Calculated properties

r2SCAN meta-GGA predicts that Ni4Ga3Ge [R3] has a shear modulus of 75.1 GPa, a Young's modulus of 196 GPa, a Poisson ratio of 0.30, a density of 8.73 g/cm³, a hydrostatic bulk modulus of 164 GPa and a universal anisotropy index of 0.05.

r2SCAN meta-GGA gives ScHfB4 [P6/mmm] a shear modulus of 232 GPa, a Young's modulus of 516 GPa, a Poisson ratio of 0.12, a density of 7.41 g/cm³, a hydrostatic bulk modulus of 222 GPa and a universal anisotropy index of 0.10.

r2SCAN meta-GGA predicts that Am2Pd3AuSi4 [P-4m2] has a states at the Fermi level of 0.61 per eV per atom.

r2SCAN with HSE06 band edges gives a zinc vacancy defect (Va_Zn) in Zn2VN3 [Cmc21] (Δμ from equilibrium with the host's decomposition products) (remark: further charges may be stable) a formation energy with Fermi level at valence band top (charge +4) of 1.78 eV, a formation energy with Fermi level at valence band top (charge +3) of 2.48 eV, a formation energy with Fermi level at valence band top (charge +2) of 3.37 eV, a formation energy with Fermi level at valence band top (charge +1) of 4.31 eV, a formation energy with Fermi level at valence band top (charge 0) of 5.40 eV and a formation energy with Fermi level at valence band top (charge -2) of 6.29 eV.

DFT (PBEsol) predicts that CuTlS2 [P-4m2] has a formation energy of -0.25 eV per atom. Experiment gives CuTlS2 (I-42d) a formation enthalpy of -93.59 kJ/mol (298 K, EMF with Cu4RbCl3I2 solid electrolyte).

an independent-particle absorption spectrum (r2SCAN+rVV10, shifted to HSE06's gap) predicts that CuAlGeSe4 [I-4] has a calculated height of the onset of absorption above the band gap of 0.14 eV, a birefringence at 589 nm of 0.187 and a refractive index at 589 nm of 3.28.

r2SCAN meta-GGA predicts that MgNi3Sn3 [R-3] has a states at the Fermi level of 0.32 per eV per atom.

r2SCAN+rVV10 gives LaTeBr [Pnma] a mean Bader charge (La) of 1.84 e, a mean Bader charge (Te) of -1.11 e and a mean Bader charge (Br) of -0.73 e.